Q: What does HSE06 + SOC give for conduction electrons in Ca$_{2}$P$_{2}$Se$_{6}$ in P2$_{1}$/c?
A: The peak τ-scaled power factor σS²/τ at room temperature is 13 ×10¹⁰ W/(m K² s), the peak τ-scaled power factor σS²/τ at 600 K is 26 ×10¹⁰ W/(m K² s) and the peak τ-scaled power factor σS²/τ at 900 K is 30 ×10¹⁰ W/(m K² s).

Task: estimate the r2SCAN+D3(BJ) result for Hg$_{3}$Bi$_{2}$S$_{2}$Cl$_{8}$ in C2/m ((100)-plane biaxial strain: +0.8%).
Answer: d$_{max}$ from Hg to its first coordination shell 2.417 angstrom and strain component in the direction normal to (100) -0.664 %

Task: estimate the a learned potential result for amorphous Al–Si–Y–O (27.5 at.% Al, 8.8 at.% Si, 1.9 at.% Y and 61.8 at.% O).
Answer: volumetric mass density 2.907 g cm⁻³, atomic density (N) 81.472 atoms/nm³ and mean coordination number (CN) of cations 4.441

Task: estimate the SCAN+rVV10 result for Rb2VCl3F in Immm (remark: not the ground state).
Answer: net magnetization 0.43 μB/atom

Task: estimate the DFT-r2SCAN result for YBiTeO6 in P212121 (temperature: 300).
Answer: lattice thermal conductivity along the c axis at room temperature (BTE, r2SCAN) 1.77 W/(m K)

Q: What does r2SCAN shifted to the HSE06 gap give for Li$_{2}$AgAsS$_{4}$ in I$\bar{4}$2m?
A: The refractive index in the long-wavelength limit is 2.29, the ε$_{∞}$ is 5.25, the refractive index at 589 nm is 2.45, the long-wavelength birefringence is 0.081, the Δn at 589 nm is 0.110 and the direct optical absorption onset E$_{onset}$ at 1 μm⁻¹ is 2.96 eV.

Q: What does r2SCAN+rVV10 give for TbYSb2 in P-3m1 (remark: 4f moments left out)?
A: The net magnetization is 0.00 μB/atom.

Task: estimate the DFT-r2SCAN result for Sc2ZrPt3 in Cmmm.
Answer: N(E$_{F}$) including spin-orbit coupling 0.68 per eV per atom and cohesive energy per atom with spin-orbit coupling (SOC) 6.01 eV/atom

Task: estimate the DFT-r2SCAN result for CaY$_{2}$S$_{3}$ in P$\bar{3}$m1.
Answer: E$_{f}$ -2.33 eV/atom

Task: estimate the r2SCAN+U result for Sr$_{7}$CaMnTi$_{7}$O$_{24}$ in R3m.
Answer: main component V$_{zz}$ of the EFG tensor at Ca -0.13 ×10²¹ V/m², asymmetry parameter η of the Ca EFG tensor 0.00, unsigned quadrupole coupling constant (QCC) of Ca 0.128 MHz, highest ν$_{NQR}$(Ca) 0.027 MHz, main component V$_{zz}$ of the EFG tensor at Mn -0.103 ×10²¹ V/m² and asymmetry parameter η of the Mn EFG tensor 0.00

Q: What does AM05 give for Mg2PbHg4Te7 in R3m (remark: doubtful: it includes the strain energy of another functional's geometry)?
A: The E$_{f}$ is -0.36 eV/atom.

Q: What does DFT-r2SCAN give for Li$_{6}$ZnO$_{4}$ in P4$_{2}$/nmc (for T = 300 K)?
A: The 50% quantile of the κ$_{L}$-weighted phonon frequency distribution is 84 cm^-1 and the 90% quantile of the κ$_{L}$-weighted phonon frequency distribution is 307 cm^-1.

Task: estimate the DFT-r2SCAN result for Ba$_{2}$Ir$_{2}$Zn in Immm (remark: doubtful).
Answer: electrical resistivity at 300 K 113.9 uOhm cm

Task: estimate the DFT-HSE06 result for the (100) surface plane of YGe in Pnma (7.9 Å thick film).
Answer: work function Φ 2.41 eV

Task: estimate the HSE06+D3(BJ) result for Sn$_{2}$TaSe$_{4}$Te$_{2}$ in P3m1.
Answer: V/N 24.7 Å³ per atom

Q: What does DFT-r2SCAN give for Rb$_{2}$ZnSi$_{3}$O$_{8}$ in P1?
A: The mean Rb Bader volume is 26.5 Å^3, the mean Zn Bader volume is 10.9 Å^3, the mean Si Bader volume is 2.8 Å^3 and the mean O Bader volume is 17.3 Å^3.

Task: estimate the r2SCAN+U result for a neutral vacant vanadium site (Va$_{V}$) in C-type vanadium(III) metaphosphate in Cc (4a site (0, 0.08, 0), V-rich conditions).
Answer: Δμ$_{tot}$ -5 Bohr magnetons

Q: What does r2SCAN with HSE06 band edges give for a native titanium interstitial (Ti$_{i}$) in normal spinel dimagnesium titanate (growth conditions giving the lowest defect formation energy)?
A: The formation energy (charge +4, Fermi level at VBM) is -11.43 eV, the formation energy (charge +3, Fermi level at VBM) is -8.68 eV, the formation energy (charge +2, Fermi level at VBM) is -5.62 eV and the formation energy (charge -1, Fermi level at VBM) is 9.09 eV.

Q: What does r2SCAN with HSE06 band edges give for a vacant sulfur site (Vac$_{S}$) in AgCuIn$_{2}$S$_{4}$ in I$\bar{4}$2m (remark: further charges may be stable)?
A: The (0/2+) defect level above the top of the valence band is 0.11 eV and the (0/2+) defect level below the bottom of the conduction band is 0.97 eV.

Task: estimate the r2SCAN+rVV10 result for Gd2H2ICl3 in P3m1.
Answer: main component V$_{zz}$ of the EFG tensor at I 12.6 ×10²¹ V/m², asymmetry parameter η of the I EFG tensor 0.00, unsigned quadrupole coupling constant (QCC) of I 209 MHz and highest ν$_{NQR}$(I) 62.8 MHz

Measurements on Pb2MoO5 (C2/m) find a band gap of 4.25 eV (single crystal, optical absorption edge).
Q: What does DFT-HSE06 give for lead oxymolybdate (Pb$_{2}$MoO$_{5}$) in C2/m?
A: The calculated E$_{gap}$ is 3.78 eV.

Q: What does r2SCAN+rVV10 give for a Zr$_{2}$InN(0001) (P6$_{3}$/mmc)/Zr(0001) (P6$_{3}$/mmc) junction?
A: The interfacial work of separation is 4.02 J m-2, the minimum distance across the interface d$_{min}$ is 3.25 angstrom and the contact potential difference Φ(Zr$_{2}$InN) − Φ(Zr) is 0.145 eV.

Task: estimate the PBEsol+DMFT result for Mg$_{3}$RhAg$_{2}$ in P4/mmm.
Answer: long-time d-shell moment in the paramagnet (maximum over sites) 0.033 Bohr magnetons, largest instantaneous d-shell magnetic moment 0.944 Bohr magnetons and quasiparticle mass enhancement factor m*/m$_{b}$ 1.026

Task: estimate the DFT-HSE06 result for WPtCd in P4/nmm.
Answer: frequency of the lowest Γ-point optical mode (negative values denote imaginary frequencies) 22.46 cm^-1